SrMg2Sb2 (space group P-3m1), on the lattice of CaMg2Sb2; rev-vdW-DF2; calculated energy gap 0.9 eV
SrMg2Rh2 (space group I4/mmm); r²SCAN; volumetric mass density 5.41 g/cm³; cohesive energy per atom 3.53 eV atom⁻¹; total DOS at the Fermi energy 0.36 per eV per atom
Heusler TiRu₂Al (space group Fm3̄m, #225); PBE+SOC; N(E) within ~0.2 eV of EF 0.872 states/eV per atom; average vF 3.308 10⁵ m/s
CuRu₃Al₂ (space group P3̄m1, #164), lattice fixed to that of NbRu₃Al₂; GGA-PBEsol; average distance from each atom to its closest neighbor 2.598 Å; mean Cu-site bond distance (CN = 8) 2.619 Å
fluorite-type strontium dichloride (space group Fm3̄m, #225); HSE06@PBE; calculated energy gap 6.7 eV [lab value: band gap 7.5 eV]
B2 PdCu (space group Pm3̄m, #221), under uniaxial strain of -1% in the [110] direction; GGA-PBEsol; mean atomic volume 13 Å3/atom [lab value: unstrained PdCu (Pm-3m): volume 13.34 Å³/atom (diffraction)]
KPt₂Sn₂ (space group P4/nmm, #129); r²SCAN+rVV10, from the optical spectrum; intraband plasma frequency 4.30 eV
ScAlN₂ (space group P4̄m2, #115); GW (G0W0@PBEsol); calculated energy gap 3.2 eV